Computed values

crystal, symmetry, case, method, remark, result, measured
MgMn2Se2Te, No. 44, -, r2SCAN+rVV10, not the ground state, CBM effective mass 1.54 mₑ, -
rock-salt CdTe, No. 225, biaxially strained by +1.5% in the (110) plane, SCAN, -, atomic volume 28 Å^3/atom, unstrained CdTe (F-43m): volume = 34.01 Å³/atom (diffraction)
ordered Mg2Sn0.5Ge0.5, No. 166, p-type conduction, HSE06 with spin–orbit coupling, -, Seebeck coefficient S at T = 900 K and doping concentration 1e+18 cm⁻³ -78 μV K⁻¹; Seebeck coefficient S at T = 900 K and doping concentration 1e+19 cm⁻³ -32 μV K⁻¹; Seebeck coefficient S at T = 900 K and doping concentration 1e+20 cm⁻³ 168 μV K⁻¹; Seebeck coefficient S at T = 900 K and doping concentration 1e+21 cm⁻³ 91 μV K⁻¹, -
CoF8Li3Na3, No. 12, -, r2SCAN+U, -, density-of-states mass of conduction electrons 32 mₑ; effective density of states in the conduction band at room temperature 4.6e+21 per cm³; energy of the next same-spin conduction band above the lowest conduction band 1.23 eV; density of states effective mass of holes 31 mₑ; hole effective density of states (Nv) at room temperature 4.3e+21 per cm³; energy separation to the next valence band of the same spin 0.04 eV, -
Ag2BiO4, No. 88, -, HSE06, -, total magnetic moment per atom 0.1 μ_B/atom, -
NiGe, F-43m, -, r²SCAN, -, ΔHf 0.3 eV atom⁻¹, -
Hf5Sn3S, P63/mcm, -, r²SCAN, -, n(Hf 5d) per atom summed over filled states 3.2; centre of gravity of the occupied Hf 5d states with respect to the Fermi energy -2.59 eV; n(Sn 5s) per atom summed over filled states 1.2; centre of gravity of the occupied Sn 5s states with respect to the Fermi energy -8.45 eV; n(Sn 5p) per atom summed over filled states 3.0; centre of gravity of the occupied Sn 5p states with respect to the Fermi energy -3.30 eV, -
Mg2Pt3Si, No. 166, -, MS-PBEl, -, calculated bandgap 0.0 eV, -
MoNb2Ti, No. 225, -, LDA, -, wavenumber of the lowest-lying optical phonon at the Brillouin zone centre (negative if imaginary) 170.3 cm^-1, -
CdAsP, Pna21, -, HSE06, -, ΔHf -0.1 eV atom⁻¹, -
Al4NiRhY2, No. 38, -, r²SCAN, -, "CIE L* 77; redness (a*) 1; CIELAB b* (+ yellow, − blue) 0.00; chroma C* 1", -
AgAl7, No. 166, "indium at the aluminum position (In_Al) (site 1 of 4), on 1 of 28 sublattice sites", HSE06, -, ΔE_sub 0.7 eV, -